Crystal & Symmetry & System & Theory & Remark & Result & measured \\
\hline
HfGe2F8 & C2/m & - & r²SCAN+rVV10 & - & ΔE_hull 76 meV per atom; E_coh per atom 5.00 eV/atom; theoretical density 4.80 g/cm^3; heat of formation with spin-orbit effects included -3.006 eV/atom & - \\
Sc3AlO6(10-11) surface & R-3 & terminated by half a layer of Sc over O and ScO2, from the bulk band edges & r2SCAN meta-GGA & - & surface electron affinity 1.69 eV & - \\
Zr8C3N2 & C2/m & - & r2SCAN meta-GGA & - & C_abs/V of a small sphere in water (400–700 nm) 18 μm²/μm³; C_abs/V of a small sphere in water (700–1350 nm) 5.6 μm²/μm³ & - \\
Ru3Ir5 & Cmmm & - & r2SCAN meta-GGA & - & minimum Ru–Ir interatomic distance 2.69 Å; shortest Ru–Ru bond length 2.69 Å; shortest Ir–Ir bond length 2.70 Å & - \\
La4Zn3O9 & Pnma & - & r2SCAN meta-GGA & - & La 5d PDOS per atom integrated over occupied states 1.2; barycentre of the filled part of the La 5d band referenced to the valence band edge E_v -3.96 eV; La 4f PDOS per atom integrated over occupied states 0.2; barycentre of the filled part of the La 4f band referenced to the valence band edge E_v -3.06 eV; Zn 3d PDOS per atom integrated over occupied states 9.9; barycentre of the filled part of the Zn 3d band referenced to the valence band edge E_v -5.89 eV & - \\
LaOsSi3 & I4mm & - & PBEsol + SOC & - & phonon energy at which the cumulative resistivity at 77 K reaches 50% of its total 15 meV & - \\
Sr6Si2ON & Fm-3m & - & r²SCAN+rVV10 & - & V_zz at the N nucleus 0.00 ×10²¹ V/m² & - \\
Sc4In2AlN7 & R3m & - & BEEF-vdW & - & calculated minimum vertical band gap 1.777 eV & - \\
monoclinic zirconium dioxide & P21/c & missing zirconium atom (VZr) & HSE06 hybrid DFT & the host may rearrange around v_Zr(0); v_Zr can rearrange into a lower defect; shallow levels aren't counted & q_max (most positive stable charge) 0 e & - \\
Cu2CdGeSeS3 & Cm & - & derived from AMSET without the carriers' screening of phonons (r²SCAN's bands fitted to HSE06's, with spin-orbit coupling), and from the phonons' Boltzmann equation (r²SCAN) & - & maximum n-type thermoelectric figure of merit at 600 K (κ_L scaled from 300 K) 0.186 & - \\
AlSb & F-43m & - & DFT-LDA & - & cell volume per atom 28.4 Å³ per atom & volume = 28.86 Å³/atom (diffraction) \\
Sc2WO6 & P42/mnm & - & r²SCAN with HSE06 band edges & only lower bounds & p-type doping limit above the VBM 1.75 eV; n-type doping limit (E_CBM − E_F) 0.44 eV & - \\
indium monosulfide & P63/mmc & - & r²SCAN + SOC & - & thermopower S (undoped, T = 900 K) -314 μV/K & - \\
In3GaO6 & R-3 & N on O's site, site 18f at 0.02 0.2 0.4 & r²SCAN with HSE06 band edges & further charges may be stable & emission FWHM at 300 K for hole capture in charge state -1 0.53 eV & - \\
InGaP2 (001) [P-4m2] [zincblende (100)] grown on GaP (100) [F-43m], fit 2 & - & - & r²SCAN+rVV10 with dielectric-dependent hybrid r²SCAN band edges & not checked against measurements & VBM of InGaP2 relative to GaP 0.11 eV; CBM of InGaP2 relative to GaP -0.29 eV & - \\
(NH4)2Rb3Al4TaF22 & P1 & - & HSE06 hybrid DFT & - & cell volume per atom 12.5 Å³ per atom & - \\
GeNb2O6 & Cc & fluorine atom occupying an oxygen lattice site (FO), position 4a, x/a = 0.06, y/b = 0.08, z/c = 0.29 & r²SCAN with HSE06 band edges & further charges may be stable & (1+/0) CTL above the VBM 2.26 eV & - \\
As2O3 & R3m & -2% uniaxial strain along [1-100] & SCAN+rVV10 & - & hole effective mass m_h* harmonically averaged over directions 1.035 m_e; strain energy 2.965 meV per atom; stress along the uniaxial loading direction (positive for tension) -2.564 GPa & - \\
TaWMo2(0 1 0) surface & Imm2 & 9.0 Å thin film & HSE06 hybrid DFT & - & calculated E_gap 0.00 eV & - \\
Ba2AsSe3Br & Pnma & selenium-on-bromine antisite (SeBr) & HSE06 hybrid DFT & further charges may be stable & (0/1-) CTL above the VBM 0.30 eV; (0/1-) CTL below the CBM 2.29 eV & - \\
BaMg5Si3 & Cmcm & - & r2SCAN meta-GGA & - & interband transition threshold 0.50 eV; α_s (opaque sample) 49 %; fraction of daylight transmitted by a 10-nm-thick film 16 %; energy width ΔE of the hyperbolic window 0.00 eV; absorptive part ε_2 of the interband dielectric function averaged from 800 to 2500 nm 6.8 & - \\
calcium indate & Pnma & - & r2SCAN meta-GGA & - & ΔE_f -2.26 eV/atom & - \\
Y3Pd12In & P4/mmm & - & r2SCAN meta-GGA & - & density of states at the Fermi energy 0.48 per eV per atom & - \\
Mg3AgAu2 & P4/mmm & - & r2SCAN meta-GGA & - & unscreened Drude plasma energy 8.14 eV; lowest unscreened intraband plasma energy over electric-field directions 7.89 eV; lowest bulk plasmon energy 7.82 eV; localized surface plasmon resonance quality factor −ε_1/ε_2 at 633 nm 1.7; α_s (opaque sample) 15 %; fraction of daylight transmitted by a 10-nm-thick film 23 % & - \\